Simulation summary

CeNi4B (space group P6/mmm) by r²SCAN -> minimum nickel–boron bond distance d_min 2.04 Å, Ni–Ni nearest-neighbor distance 2.48 Å, minimum cerium–boron bond distance d_min 2.86 Å, minimum cerium–nickel bond distance d_min 2.86 Å
AlGaIr₄Sc₂ (space group P4/mmm, #123) by r²SCAN -> CIE L* 81, CIE b* 22, CIE 1976 a,b chroma 24
Br₁₀N₅P₅ (space group P1̄, #2) by r2SCAN+rVV10 -> P 3p orbital occupancy per atom 1.7, normalized first moment of the occupied P 3p projected density of states about the VBM -5.55 eV, N 2p orbital occupancy per atom 4.4, normalized first moment of the occupied N 2p projected density of states about the VBM -3.04 eV, Br 4p orbital occupancy per atom 5.2, normalized first moment of the occupied Br 4p projected density of states about the VBM -1.71 eV
BaPtIn4 (space group Cmcm) by r²SCAN -> Ba-5d N(EF) per eV per Ba atom 0.37, Pt-5d N(EF) per eV per Pt atom 0.18, In-5s N(EF) per eV per In atom 0.063, In-5p N(EF) per eV per In atom 0.29
ISTm (space group Pmmn, #59) by r2SCAN+rVV10 shifted to the HSE06 gap -> RI (long-wavelength limit) 2.18, ε∞ 4.76, n(589 nm) 2.28, Δn (long-wavelength limit) 0.093, birefringence at 589 nm 0.118, νd 15
MnNi4Zn (space group C2/m) by r²SCAN -> Zn quadrupolar coupling magnitude 1.92 MHz, highest NQR transition frequency for Zn 0.533 MHz
Co₂FePd (space group P4/mmm, #123) by PBEsol+SOC -> density of states within about 0.2 eV of the Fermi energy 0.913 states/eV per atom, maximum spin magnetic moment on a single atom 2.761 Bohr magnetons, maximum absolute local orbital moment 0.086 Bohr magnetons
NiPd₃Si₄ (space group P2₁/m, #11) by r²SCAN -> G-modulus 70 GPa, Young's modulus 185 GPa
CuIr₂O₆ (space group P321, #150) by r2SCAN+U -> resistivity–mean free path product along the worst axis 42.0 ×10⁻¹⁶ Ω m², current spin polarisation P -24 %
MnS₆Sr₅ (space group C2/m, #12) by r2SCAN+rVV10 -> electric field gradient Vzz at Mn -0.58 ×10²¹ V/m², asymmetry parameter η of the Mn EFG tensor 0.23, Mn quadrupolar coupling magnitude 4.66 MHz, highest NQR transition frequency for Mn 1.38 MHz
CdI2-type GeI2 (space group P-3m1) by r2SCAN0 -> lattice parameter a 4.259 Å, unit-cell edge length c 7.152 Å [experimental value: a = 4.251, c = 6.828 Å (X-ray powder diffraction)]
C₁₃H₁₄N₂O₄ (space group P2₁, #4) by r2SCAN+rVV10 -> theoretical energy gap 3.44 eV
(102) Lu₂Se₃ surface (space group Fddd, #70) by r²SCAN -> E_surf 0.64 J/m2
AgLa₃S₇Si (space group P6₃, #173), strontium dopant on a silver site by HSE06 -> charge-state transition level (1+/0) referenced to the VBM 2.74 eV, charge-state transition level (1+/0) under the CBM 0.06 eV
EuH₂K₃O₁₀Si₃ (space group Pnma, #62) by r²SCAN -> bulk modulus divided by modulus of rigidity 1.84, longitudinal sound velocity vL 5.20 km/s, transverse sound velocity 2.92 km/s, average speed of sound 3.25 km/s, characteristic Debye temperature Θ 401 K, minimum lattice thermal conductivity 1.1 W/(m K)
(111̄) AsPSiZn surface (space group Cc, #9) by r²SCAN -> E_surf 0.96 J/m2
K₂MgSn (space group Cmcm, #63) by r²SCAN -> formation enthalpy -0.24 eV per atom
Hg₂Mg₂S₅Zn (space group R3m, #160), at the lattice parameters of Cd₂Hg₂ZnS₅ by PBEsol (remark: without LO-TO splitting) -> ω_max(Γ) 368 1/cm
Be₂SeTe (space group P4̄m2, #115) by r²SCAN -> ∂Eg/∂p -29.5 meV/GPa, theoretical derivative of the band gap with respect to ln V 2.00 eV, theoretical volume deformation potential of the minimum direct band gap 2.00 eV, bulk modulus of elasticity 67.7 GPa
NaNdO₂ (space group I4₁/amd, #141) by r²SCAN (remark: 4f levels left out) -> hull distance 0.0 meV per atom, theoretical density 5.36 g/cm^3
AgSrTe₃Y (space group Cmcm, #63) by r2SCAN+rVV10 -> elastic stiffness C44 1.6 GPa, elastic stiffness C55 22.7 GPa, elastic stiffness C66 31.7 GPa
ZrTiIn2 (space group P4/mmm) by r²SCAN -> plasma frequency ωp 3.91 eV, RMS Fermi velocity 4.88 ×10⁵ m/s, product of resistivity and mean free path 18.2 ×10⁻¹⁶ Ω m², minimum plasma energy ħω_p 2.56 eV, largest principal plasma frequency 4.44 eV, resistivity–mean free path product along the best axis 14.6 ×10⁻¹⁶ Ω m²
FeNiPt₆ (space group P4/mmm, #123), (001) plane strained biaxially by +4.5% by PBEsol (remark: doubtful) -> strain energy 42.08 meV per atom
NiRhS₄V (space group Imma, #74) by r2SCAN+SOC -> mL(Ni) with spins along the a direction 0.058 Bohr magnetons, mL(V) with spins along the a direction -0.030 Bohr magnetons, orbital contribution to the Ni magnetic moment with spins oriented along the c axis 0.073 Bohr magnetons, orbital contribution to the V magnetic moment with spins oriented along the c axis -0.020 Bohr magnetons
cubic La2O3 (space group Ia-3), interstitial O by HSE06 -> charge-state transition level (2+/1+) referenced to the VBM 0.27 eV, charge-state transition level (2+/1+) under the CBM 4.68 eV, charge-state transition level (1+/0) referenced to the VBM 0.38 eV, charge-state transition level (1+/0) under the CBM 4.56 eV, charge-state transition level (0/2-) referenced to the VBM 1.61 eV, charge-state transition level (0/2-) under the CBM 3.34 eV
monoclinic ZrO2 (space group P21/c), Hf on Zr's site next to Sc on Zr's site by HSE06 (remark: the host may rearrange around Sc_Zr(+1)) -> pairing energy (energy released on pairing) for Hf_Zr× + Sc_Zr• + h⁺ ⇌ (Hf_Zr-Sc_Zr)•• -0.03 eV
Heusler Co₂SiV by r²SCAN -> plasma frequency ωp 3.53 eV, RMS Fermi velocity 2.83 ×10⁵ m/s, product of resistivity and mean free path 12.0 ×10⁻¹⁶ Ω m², current spin polarisation P 100 %
Gd₅Lu₃O₁₂ (space group I2₁2₁2₁, #24) by r2SCAN and HSE06 -> elastic stiffness C11 218 GPa, elastic stiffness C12 112 GPa, elastic stiffness C13 112 GPa, elastic stiffness C22 220 GPa, elastic stiffness C23 113 GPa, elastic stiffness C33 222 GPa
C₆H₁₁I₃N₂ (space group P1̄, #2) by r2SCAN+rVV10 -> me* 0.41 m0
Bi₄HfTi₄ (space group I4/m, #87) by r2SCAN, from the Fermi surface -> average plasma frequency 2.32 eV
O₆PbSrTe (space group P312, #149) by PBEsol -> mean atomic volume 15.3 Å³/atom
BaBr₆Ca₂ (space group P3̄1m, #162) by r²SCAN -> formation enthalpy -2.37 eV per atom